Simulation summary

formula; symmetry; functional; result; lab value
InSn2Te3; P-3m1; r2SCAN+rVV10; "hull distance 28 meV/atom; cohesive energy 3.16 eV atom⁻¹; Fermi-level density of states 0.34 per eV per atom; bare Sommerfeld coefficient 4.74 mJ/(mol K²); density 6.59 g/cm^3; formation energy with SOC -0.297 eV atom⁻¹"; -
tetragonal Sr2CaGa; I-4; r2SCAN; "hull distance 51 meV/atom; cohesive energy 2.36 eV atom⁻¹; Fermi-level density of states 0.51 per eV per atom; bare Sommerfeld coefficient 4.80 mJ/(mol K²); density 3.09 g/cm^3"; -
tetragonal Ti4MoSe4; I4/m; r2SCAN; "hull distance 20 meV/atom; cohesive energy 4.95 eV atom⁻¹; Fermi-level density of states 0.44 per eV per atom; bare Sommerfeld coefficient 9.45 mJ/(mol K²); density 6.20 g/cm^3"; -
hexagonal LuAuGe; P63mc; r2SCAN; "hull distance 0.0 meV/atom; cohesive energy 4.70 eV atom⁻¹; Fermi-level density of states 0.11 per eV per atom; bare Sommerfeld coefficient 0.75 mJ/(mol K²); density 12.35 g/cm^3; formation energy with SOC -0.844 eV atom⁻¹"; Sommerfeld coefficient 0.741 mJ/(mol K²) (from the low-temperature heat capacity, on a single crystal)
Ta4CuSi; I422; r2SCAN; "hull distance 0.0 meV/atom; cohesive energy 7.10 eV atom⁻¹; Fermi-level density of states 0.53 per eV per atom; bare Sommerfeld coefficient 7.44 mJ/(mol K²); density 14.15 g/cm^3; formation energy with SOC -0.375 eV atom⁻¹"; -
tetragonal InGa7; I4/mmm; r2SCAN; "hull distance 141 meV/atom; cohesive energy 2.64 eV atom⁻¹; Fermi-level density of states 0.34 per eV per atom; bare Sommerfeld coefficient 6.48 mJ/(mol K²); density 6.59 g/cm^3"; -
MoPd8Pt2; P-1; r2SCAN; "hull distance 25 meV/atom; cohesive energy 4.62 eV atom⁻¹; Fermi-level density of states 0.83 per eV per atom; bare Sommerfeld coefficient 21.4 mJ/(mol K²); density 13.52 g/cm^3; formation energy with SOC -0.089 eV atom⁻¹"; -
cubic CaCu3Ni4O12; Im-3; r2SCAN+U; "hull distance 42 meV/atom; Fermi-level density of states 0.19 per eV per atom; bare Sommerfeld coefficient 9.0 mJ/(mol K²); density 5.94 g/cm^3"; -
MgMnPd6; I4mm; r2SCAN; "hull distance 2 meV/atom; cohesive energy 4.11 eV atom⁻¹; Fermi-level density of states 0.79 per eV per atom; bare Sommerfeld coefficient 14.96 mJ/(mol K²); density 9.90 g/cm^3"; -
tetragonal Ti4Rh15Sn; P4/mmm; r2SCAN; "hull distance 2 meV/atom; cohesive energy 5.78 eV atom⁻¹; Fermi-level density of states 0.85 per eV per atom; bare Sommerfeld coefficient 40.0 mJ/(mol K²); density 10.85 g/cm^3; formation energy with SOC -0.592 eV atom⁻¹"; -
tetragonal Ca2AuSn; P4/mmm; r2SCAN; "hull distance 55 meV/atom; cohesive energy 3.46 eV atom⁻¹; Fermi-level density of states 0.37 per eV per atom; bare Sommerfeld coefficient 3.52 mJ/(mol K²); density 6.34 g/cm^3; formation energy with SOC -0.745 eV atom⁻¹"; -
Zr2GaN; R3m; r2SCAN; "hull distance 96 meV/atom; cohesive energy 5.99 eV atom⁻¹; Fermi-level density of states 0.37 per eV per atom; bare Sommerfeld coefficient 3.48 mJ/(mol K²); density 6.84 g/cm^3"; -
cubic Y12Co6In; Im-3; r2SCAN; "hull distance 15 meV/atom; cohesive energy 4.37 eV atom⁻¹; Fermi-level density of states 0.73 per eV per atom; bare Sommerfeld coefficient 32.7 mJ/(mol K²); density 5.51 g/cm^3"; -
TiNiSi-type YbPdSb; -; r2SCAN; "hull distance 0.0 meV/atom; cohesive energy 3.96 eV atom⁻¹; Fermi-level density of states 0.91 per eV per atom; bare Sommerfeld coefficient 6.42 mJ/(mol K²); density 10.07 g/cm^3; formation energy with SOC -1.077 eV atom⁻¹"; YbPdSb (MgAgAs type, F-43m): Sommerfeld coefficient 471 mJ/(mol K²)
monoclinic CaPd3Sb2; C2/m; r2SCAN; "hull distance 38 meV/atom; cohesive energy 3.95 eV atom⁻¹; Fermi-level density of states 0.41 per eV per atom; bare Sommerfeld coefficient 5.82 mJ/(mol K²); density 8.26 g/cm^3; formation energy with SOC -0.699 eV atom⁻¹"; -
orthorhombic MgAgGa; Pmma; r2SCAN; "hull distance 35 meV/atom; cohesive energy 2.59 eV atom⁻¹; Fermi-level density of states 0.30 per eV per atom; bare Sommerfeld coefficient 2.13 mJ/(mol K²); density 6.17 g/cm^3"; -
monoclinic VNi4P16; C2/c; r2SCAN; "hull distance 12 meV/atom; cohesive energy 4.04 eV atom⁻¹; Fermi-level density of states 0.31 per eV per atom; bare Sommerfeld coefficient 15.1 mJ/(mol K²); density 4.33 g/cm^3"; -
rhombohedral La7BiBr12; R-3m; r2SCAN+rVV10; "hull distance 75 meV/atom; cohesive energy 4.43 eV atom⁻¹; Fermi-level density of states 0.25 per eV per atom; bare Sommerfeld coefficient 11.8 mJ/(mol K²); density 5.90 g/cm^3; formation energy with SOC -1.929 eV atom⁻¹"; -
tetragonal Au2CuGe; P4/mmm; r2SCAN; "hull distance 137 meV/atom; cohesive energy 3.55 eV atom⁻¹; Fermi-level density of states 0.28 per eV per atom; bare Sommerfeld coefficient 2.64 mJ/(mol K²); density 13.55 g/cm^3; formation energy with SOC 0.099 eV atom⁻¹"; -
monoclinic La3Pd7Ga4; C2/m; r2SCAN; "hull distance 19 meV/atom; cohesive energy 4.56 eV atom⁻¹; Fermi-level density of states 0.47 per eV per atom; bare Sommerfeld coefficient 15.7 mJ/(mol K²); density 8.88 g/cm^3"; -
orthorhombic Ba2CuGe3; Fmmm; r2SCAN; "hull distance 0.0 meV/atom; cohesive energy 3.87 eV atom⁻¹; Fermi-level density of states 0.15 per eV per atom; bare Sommerfeld coefficient 2.04 mJ/(mol K²); density 5.77 g/cm^3"; -
tetragonal MnRh6Ga; P4/mmm; r2SCAN; "hull distance 73 meV/atom; cohesive energy 5.11 eV atom⁻¹; Fermi-level density of states 0.77 per eV per atom; bare Sommerfeld coefficient 14.48 mJ/(mol K²); density 11.24 g/cm^3"; -
orthorhombic Sc4RhGe8; Pmm2; r2SCAN; "hull distance 85 meV/atom; cohesive energy 4.62 eV atom⁻¹; Fermi-level density of states 0.37 per eV per atom; bare Sommerfeld coefficient 11.3 mJ/(mol K²); density 6.06 g/cm^3"; -
Y3PbC; Pm-3m; r2SCAN; "hull distance 0.0 meV/atom; cohesive energy 5.28 eV atom⁻¹; Fermi-level density of states 0.45 per eV per atom; bare Sommerfeld coefficient 5.30 mJ/(mol K²); density 6.82 g/cm^3; formation energy with SOC -0.720 eV atom⁻¹"; -